{"formula": "Cs2LiAgSe2", "sg": "Ibam", "xc": "r2SCAN + SOC", "valence-band spin-splitting energy [meV]": 0.00, "VB spin-splitting coefficient α [eV Å]": 0.00, "magnitude of the conduction-band spin splitting [meV]": 0.00, "conduction band spin splitting parameter αc [eV Å]": 0.00}
{"formula": "CsCdP", "sg": "P-6m2", "xc": "DFT (LDA)", "softest optical mode frequency at q = 0 (negative if unstable) [1/cm]": 68.87}
{"formula": "La15GdO24", "sg": "C2", "xc": "r2SCAN shifted to the HSE06 gap", "static refractive index n(0)": 1.94, "ion-clamped dielectric constant": 3.78, "RI at 589 nm": 1.98, "birefringence in the long-wavelength limit": 0.002, "Δn at 589 nm": 0.002, "Abbe no.": 37}
{"formula": "NaAsS2", "sg": "P21/c", "xc": "DFT-r2SCAN", "C11 [GPa]": 35.0, "C12 [GPa]": 8.8, "C13 [GPa]": 10.1, "C22 [GPa]": 37.2, "C23 [GPa]": 7.0, "C33 [GPa]": 64.5}
{"formula": "CaIrZn3", "sg": "P4/nmm", "case": "(001) slab, top layer Zn, then 2 Ca and Ir", "xc": "DFT-r2SCAN", "workfunction [eV]": 3.26}
{"formula": "TbPuPBr2", "sg": "P3m1", "xc": "r2SCAN+rVV10", "reflectance at 450 nm [%]": 22, "reflectance at 550 nm [%]": 17, "reflectance at 633 nm [%]": 16, "reflectance at 650 nm [%]": 18}
{"formula": "hexagonal MnSb", "xc": "DFT-r2SCAN", "Mn-site μ_spin magnitude (incl. SOC) [μ_B]": 3.88, "Sb-site μ_spin magnitude (incl. SOC) [μ_B]": 0.17, "total spin moment (SOC included) [μB per formula unit]": 3.72}
{"formula": "La5Sb3", "sg": "P63/mcm", "xc": "r2SCAN+rVV10", "C11 [GPa]": 107, "C12 [GPa]": 46.0, "C13 [GPa]": 28.6, "C33 [GPa]": 93.0, "C44 [GPa]": 28.9}
{"formula": "GaxRu1−xSb (x = 0.933)", "sg": "F-43m", "case": "substitutionally disordered alloy", "xc": "r2SCAN+rVV10", "average Ga–Sb nearest-neighbor distance [angstrom]": 2.65, "average Ru–Sb nearest-neighbor distance [angstrom]": 2.53}
{"formula": "2H-WS2", "case": "Mo_W-V_W", "xc": "DFT-HSE06", "remark": "Mo_W–v_W(-3) may not be converged; shallow levels aren't counted", "minimum stable charge [e]": -3}
{"formula": "LuCo2CmO6", "sg": "Pmc21", "xc": "r2SCAN+U", "abs(ms) on Cm (SOC) [μ_B]": 6.14}
{"formula": "Zn2TeO5", "sg": "C2/c", "xc": "DFT-r2SCAN", "electric field gradient Vzz at Zn [×10²¹ V/m²]": -2.97, "asymmetry parameter of the electric field gradient at Zn": 0.45, "absolute value of the nuclear quadrupole coupling constant of zinc [MHz]": 8.76, "highest zero-field quadrupole resonance frequency of the Zn nuclei [MHz]": 2.53, "electric field gradient Vzz at Te [×10²¹ V/m²]": 19.5, "asymmetry parameter of the electric field gradient at Te": 0.15}
{"formula": "CaC2", "sg": "I4/mmm", "case": "at 8 GPa", "experiment": "CaC2 (P-1) at ambient pressure: volume 16.32 Å³/atom (diffraction)", "xc": "PBEsol+D3(BJ)", "atomic volume [Å³ per atom]": 13.5}
{"formula": "LaVO4", "sg": "I41/a", "experiment": "LaVO4 (monazite, P21/c): highest zone-centre phonon 881 cm⁻¹ (infrared)", "xc": "DFT-PBEsol", "remark": "without LO-TO splitting", "highest optical phonon frequency at Γ [1/cm]": 835}
{"formula": "Sr5Ca4", "sg": "I4/mmm", "xc": "DFT-r2SCAN", "inverse volume compressibility [GPa]": 14.0}
{"formula": "GdIrCl6", "sg": "C2", "xc": "r2SCAN+rVV10", "ΔE_hull [meV atom⁻¹]": 57, "crystal binding energy relative to isolated atoms [eV/atom]": 4.14, "crystal density [g/cm³]": 4.63, "E_form (SOC) [eV/atom]": -1.678}